Compound & Space group & Case & Theory & Remark & Result & experiment \\
\hline
Ag$_{2}$ReBr$_{6}$ & R-3 & - & r2SCAN+rVV10 & - & energy above hull 0.0 meV/atom; cohesive energy 3.01 eV/atom; density 6.06 g/cm³; formation energy with spin-orbit coupling -0.419 eV/atom & - \\
ZrTa6C3S6 & C2/m & - & r2SCAN & - & formation energy -1.13 eV per atom & - \\
CaB$_{12}$H$_{12}$ & C2/c & - & r2SCAN & - & electron mass (at 3° from c) 0.55 m_e; electron mass (along b) 0.85 m_e; electron mass (at 3° from the normal to the bc plane) 0.86 m_e & - \\
Ge2ON2 & Cmc21 & N vacancy & r2SCAN with HSE06 band edges & further charges may be stable & zero phonon line (hole capture at charge 0) 2.56 eV; relaxation energy (hole capture at charge 0) 1.18 eV; mean phonon energy (hole capture at charge 0) 47 meV; classical barrier to nonradiative capture (hole capture at charge 0) 0.40 eV; emission peak if radiative (hole capture at charge 0) 1.38 eV; emission width at 300 K (hole capture at charge 0) 0.66 eV & - \\
TiGeSi & Fdd2 & - & vdW-DF-C09 & - & density of states within about 0.2 eV of the Fermi level 0.364 states/eV per atom & - \\
Sn$_{2}$AsTe & R3m & aluminum at the arsenic position, 1 in 7 & PBEsol & - & substitution energy 0.63 eV & - \\
Sc$_{2}$Se$_{2}$S & C2/m & scandium interstitial, in the growth that favours it most & r2SCAN with HSE06 band edges & further charges may be stable & formation energy with Fermi level in mid gap -0.95 eV & - \\
Ba3Pd2Ag7 & C2/m & neutral Ag interstitial, 36-atom cell, from the pure elements & TM & doubtful: it includes the strain energy of another functional's geometry & formation energy 1.79 eV & - \\
C$_{6}$H$_{18}$N$_{4}$O$_{4}$ & P2$_{1}$/c & - & r2SCAN+rVV10 shifted to the HSE06 gap & - & refractive index at 589 nm (along b) 1.53; refractive index at 589 nm (along c) 1.59; refractive index at 589 nm (perpendicular to the bc plane) 1.61 & - \\
Ag$_{2}$HgGeTeSe$_{3}$ & Cm & - & HSE06+SOC & - & electron mass in the lightest direction 0.079 m_e; electron mass in the heaviest direction 0.10 m_e; electron density of states mass 0.074 m_e; effective density of conduction states at 300 K 5.1e+17 per cm³; hole mass 0.35 m_e; hole mass in the lightest direction 0.15 m_e & - \\
AgCu7P8N16 & I-4 & - & B3LYP & - & theoretical band gap 4.00 eV & - \\
MgH$_{2}$ & Pnma & - & r2SCAN shifted to the HSE06 gap & - & refractive index at 589 nm (along a) 2.26; refractive index at 589 nm (along b) 2.24; refractive index at 589 nm (along c) 2.26 & MgH2 (alpha, rutile type, P42/mnm): refractive index = 1.95 (at 589.3 nm, in the basal plane, optical measurement), refractive index = 1.96 (at 589.3 nm, along c, optical measurement) \\
Sr$_{2}$Np$_{2}$O$_{7}$ & P2$_{1}$/m & - & r2SCAN & - & rms displacement at 298 K (Sr, a) 0.090 Å; rms displacement at 298 K (Sr, b) 0.081 Å; rms displacement at 298 K (Sr, c) 0.079 Å; rms displacement at 298 K (Np, a) 0.061 Å; rms displacement at 298 K (Np, b) 0.068 Å; rms displacement at 298 K (Np, c) 0.059 Å & - \\
In$_{4}$Sn$_{4}$BiSb$_{3}$ & P-43m & - & LDA & doubtful & density of states within about 0.4 eV of the Fermi level 0.488 states/eV per atom & - \\
Tl$_{3}$Pb$_{2}$BiSe$_{6}$ & C2/m & - & r2SCAN+rVV10 & - & states at the Fermi level per eV per atom of its element (Tl 6s) 0.38; states at the Fermi level per eV per atom of its element (Tl 6p) 0.069; states at the Fermi level per eV per atom of its element (Pb 6s) 0.14; states at the Fermi level per eV per atom of its element (Pb 6p) 0.14; states at the Fermi level per eV per atom of its element (Bi 6s) 0.049; states at the Fermi level per eV per atom of its element (Bi 6p) 0.14 & - \\
Y2Pt2In & P4/mbm & - & PBEsol+SOC & - & plasma energy (a) 3.5 eV; plasma energy (c) 4.3 eV & - \\
Rb3AuBrCl & P21/m & - & r2SCAN+rVV10 & - & nearest neighbours (Rb–Br) 3.26 Å; nearest neighbours (Rb–Cl) 3.26 Å; nearest neighbours (Rb–Au) 3.53 Å & - \\
KMn$_{3}$CuAs$_{3}$ & P4/nmm & - & r2SCAN & - & density 4.96 g/cm³; energy above competing phases 26 meV/atom; cohesive energy 3.35 eV/atom; states at Fermi level 0.33 per eV per atom & - \\
CrNiPt$_{2}$ & I4/mmm & - & r2SCAN & - & permittivity at 633 nm (ε1) -6.1; permittivity at 633 nm (ε2) 20 & - \\
Ba$_{6}$AgIn$_{5}$ & Cmmm & - & r2SCAN & - & plasma frequency 3.06 eV; rms Fermi velocity 4.59 ×10⁵ m/s; resistivity times mean free path 27.4 ×10⁻¹⁶ Ω m²; lowest plasma frequency 2.99 eV; highest plasma frequency 3.12 eV; resistivity times mean free path along best axis 25.7 ×10⁻¹⁶ Ω m² & - \\
In7Ge5 & Pmm2 & - & r2SCAN & - & density 6.913 g/cm³; mean distance to the nearest neighbour 2.996 Å; lattice constant a 3.189 Å; lattice constant b 10.35 Å; lattice constant c 8.495 Å; mean distance from the Ge site to its 12 nearest neighbours 3.172 Å & - \\
Rb$_{2}$Th(AsO$_{4}$)$_{2}$ & P2$_{1}$/c & - & r2SCAN & - & formation energy -2.31 eV per atom & - \\
Hf$_{4}$AuGaC$_{2}$ & P-6m2 & - & r2SCAN & - & mean interband ε2 from 800 to 2500 nm 28 & - \\
TlNpO$_{3}$(TeO$_{3}$) & P1 & - & HSE06 & - & theoretical least direct gap 2.63 eV; theoretical band gap with spin-orbit coupling 2.31 eV; theoretical least direct gap with spin-orbit coupling 2.33 eV & - \\
K$_{2}$CeThSe$_{4}$ & P2/m & - & r2SCAN+rVV10 & - & volume 30.4 Å³ per atom & - \\
Ga2TeSe & P-6m2 & - & PET-OMAD-S+D3(BJ) (machine-learned potential) & - & formation energy -0.36 eV per atom & - \\
Li$_{4}$PbSnO$_{6}$ & C2 & - & r2SCAN & - & energy above hull 10 meV/atom; cohesive energy 4.26 eV/atom; density 5.98 g/cm³; formation energy with spin-orbit coupling -1.791 eV/atom & - \\
ScPd$_{3}$In$_{2}$ & P-3m1 & - & r2SCAN & - & wavelength (dip in reflectance) 490 nm; reflectance (dip in reflectance) 40 % & - \\
LiDyW$_{2}$O$_{8}$ & P2/c & - & r2SCAN & - & elastic constant (C11) 201 GPa; elastic constant (C12) 62.6 GPa; elastic constant (C13) 82.1 GPa; elastic constant (C22) 117 GPa; elastic constant (C23) 64.6 GPa; elastic constant (C33) 201 GPa & - \\
ZnCd$_{2}$S$_{2}$Te & Cm & - & r2SCAN & - & volume 26.1 Å³ per atom & - \\
Sc$_{2}$O$_{2}$IBr & C2/m & - & r2SCAN+rVV10 & - & exfoliation energy 13.4 meV/Å²; exfoliation energy 30 meV/atom; layer ionisation energy 6.71 eV & - \\
Rb$_{3}$CeAc$_{3}$O$_{8}$ & R-3m & - & r2SCAN shifted to the HSE06 gap+SOC & - & onset of direct absorption at 1 per μm 4.33 eV; theoretical onset above band gap 0.50 eV; onset of direct absorption at 10 per μm 5.18 eV; direct absorption at 589 nm 0.00 per μm; efficiency of an ideal solar cell 0.5 μm thick by direct absorption 0.0 % & - \\